compound & symmetry & case & method & remark & calculated band-gap energy [eV] & experiment \\
\hline
Sc23MoSe24S24 & P1 & - & HSE06 & - & 1.8 & - \\
Cu2FeI4 & I-42m & - & r2SCAN & - & 0.6 & - \\
Rb2CeNd2Se6 & C2/m & - & HSE06 & 4f levels left out & 2.1 & - \\
tetragonal Pd5ZnAs & No. 123 & - & r2SCAN & - & 0.0 & - \\
hexagonal fluorine (F) & No. 176 & at 1 GPa & HSE06+D3 & - & 6.6 & - \\
MgZn3S3Se & P3m1 & (11-20) surface, 5.8 Å film & MS1 & - & 3.0 & - \\
tetragonal MnCrGeO6 & No. 102 & - & r2SCAN+U & - & 0.9 & - \\
tetragonal Cs2MnCl5Br & No. 107 & spins 120° spiral & BLYP & - & 1.1 & - \\
half-Heusler MnNiSb & F-43m & - & vdW-DF3-opt2 & - & 0.0 & band gap 0 eV (C1_b half-Heusler, metallic, no gap) \\
Ta2NbWRu2 & Cmmm & at 10 GPa & PBEsol & - & 0.0 & - \\
orthorhombic RbMnScTe3 & No. 63 & - & HSE06 & - & 1.9 & - \\
trigonal ZrTaSe3Te & No. 156 & at 4 GPa & HSE06 & - & 0.0 & - \\
Cs2S & Pnma & - & r2SCAN+rVV10 & - & 2.8 & - \\
C6H10O3 & P32 & at 2 GPa & evGW@r2SCAN & - & 8.9 & - \\
FeAl & P4/mmm & - & r2SCAN & - & 0.0 & FeAl (Pm-3m): band gap 0 eV (metallic, no gap) \\
tetragonal ZrMn4Ga8 & No. 139 & - & r2SCAN & - & 0.0 & - \\
monoclinic BaSiP2 & No. 15 & - & HSE06 & - & 1.4 & - \\
tetragonal La2BiAlO6 & No. 87 & - & PBEsol & - & 1.7 & - \\
Y2AsSb & P-3m1 & - & HSE06 & - & 0.0 & - \\
rhombohedral CeEuP2 & No. 166 & - & HSE06 & - & 0.0 & - \\
VCrGa & I4mm & - & HSE06 & - & 0.6 & - \\
orthorhombic Bi2TeO6 & No. 41 & - & HSE06 & - & 2.8 & - \\
rhombohedral Ta2NbWSe6 & No. 146 & - & HSE06 & - & 0.0 & - \\
monoclinic C6H6IP & No. 11 & - & r2SCAN+D3(BJ) & - & 2.9 & - \\